Co2FeSi (Fm-3m) by optB86b-vdW -> spin moment of Co 1.34 μB, spin moment of Fe 2.75 μB; vs measured: ordered moment = 1.2 μB (L2_1 full Heusler, for Co, 300 K, XMCD at L2), ordered moment = 2.6 μB (L2_1 full Heusler, for Fe, 300 K, XMCD at L2)